DFT results

Within r²SCAN, Al2SiO4F2 [Fdd2] is found to have a formation enthalpy of -3.38 eV atom⁻¹. In experiments on Al2SiO4F2 (topaz, Pnma), the formation enthalpy is -3084 kJ/mol (powder, 298.15 K, oxide-melt solution calorimetry with ancillary data).
Within GGA-PBE, CsScO2 [P63/mmc] (no spin) is found to have a formation enthalpy of -2.52 eV atom⁻¹.
Na2Cd(CO3)2 [R-3] was studied in r²SCAN, where its formation enthalpy equals -1.70 eV atom⁻¹.
Ni3Hg2S2 [R-3m] was studied in r²SCAN, where its formation enthalpy equals -0.29 eV atom⁻¹.
Within r²SCAN, ZrTi2Sb [P4_2/mmc] is found to have a formation enthalpy of -0.41 eV atom⁻¹.
TiSn3S5Se3 [Pm] was studied in r²SCAN (remark: doubtful: it includes the strain energy of another functional's geometry), where its formation enthalpy equals -0.66 eV atom⁻¹.
AgHgSbSe2S [Cmc2_1] was studied in r2SCAN+rVV10, where its formation enthalpy equals -0.18 eV atom⁻¹.
Within GGA-PBEsol, NaLi2Cl3 [Cmc21] is found to have a formation enthalpy of -1.84 eV atom⁻¹.
Within r²SCAN, PbSb2F12 [P-3] is found to have a formation enthalpy of -2.50 eV atom⁻¹.
Within r²SCAN, TcH2 [P6_3mc] is found to have a formation enthalpy of 0.21 eV atom⁻¹.
Within r²SCAN, Rb2PtO2 [Immm] is found to have a formation enthalpy of -1.15 eV atom⁻¹.
YAsTe [Pnma] was studied in GGA-PBE, where its formation enthalpy equals -1.20 eV atom⁻¹.
KTh2N3 [P-3m1] was studied in r2SCAN+rVV10, where its formation enthalpy equals -1.50 eV atom⁻¹.
Hg3InSe4Br [P1] was studied in r2SCAN+rVV10, where its formation enthalpy equals -0.41 eV atom⁻¹.
Within r²SCAN, CaPr2Pt2 [R-3] is found to have a formation enthalpy of -1.01 eV atom⁻¹.
Rb2Sr2U2O9 [P-3m1] was studied in r2SCANh, where its formation enthalpy equals -3.11 eV atom⁻¹.
scandium oxysulphide [P6_3/mmc] was studied in r2SCAN+rVV10, where its formation enthalpy equals -3.39 eV atom⁻¹. When it is measured, the formation enthalpy is -1828 kJ/mol (hexagonal, 298 K).
CaBiO2Br [P21/m] was studied in r2SCAN+rVV10, where its formation enthalpy equals -2.16 eV atom⁻¹.
Within r²SCAN, potassium dicyanamide [P-62m] (no spin) is found to have a formation enthalpy of -0.24 eV atom⁻¹.
TcSi [P-6m2] was studied in GGA-PBEsol, where its formation enthalpy equals -0.53 eV atom⁻¹.
CaMg2 [P6/mmm] was studied in MACE-MPA-0 (machine-learned potential), where its formation enthalpy equals -0.04 eV atom⁻¹. As measured, CaMg2 (Laves phase, P63/mmc) has a formation enthalpy of -40.2 kJ/mol (298 K, Sn solution calorimetry).
Within GGA-PBE, Y2HfOs6 [R-3m] is found to have a formation enthalpy of -0.29 eV atom⁻¹.
Within r²SCAN, Rb5AuSn4 [P-1] is found to have a formation enthalpy of -0.34 eV atom⁻¹.
Within r2SCAN+U+rVV10, MnMoTeBr3 [Cmc2_1] is found to have a formation enthalpy of -0.64 eV atom⁻¹.
Within r²SCAN, Gd2Cu4Ga5P9 [R3m] is found to have a formation enthalpy of -0.60 eV atom⁻¹.
K4AgI2Cl [R-3m] was studied in r2SCAN+rVV10, where its formation enthalpy equals -1.33 eV atom⁻¹.
LuGaF6 [P42/mcm] was studied in r²SCAN, where its formation enthalpy equals -3.59 eV atom⁻¹.
TaNb2CN2 [P3m1] was studied in PET-MAD-S 1.6 (machine-learned potential), where its formation enthalpy equals -1.08 eV atom⁻¹.
Within r²SCAN, CsGaH2 [Cmcm] is found to have a formation enthalpy of -0.31 eV atom⁻¹.
ordered Sc0.25In0.5Ga0.25N [R-3m] was studied in AM05 (remark: doubtful: it includes the strain energy of another functional's geometry), where its formation enthalpy equals -0.55 eV atom⁻¹.
MgCu4Sn [F-43m] was studied in r²SCAN, where its formation enthalpy equals -0.12 eV atom⁻¹.
Within GGA-PBE, Sc3Al(BO3)4 [R32] is found to have a formation enthalpy of -2.76 eV atom⁻¹.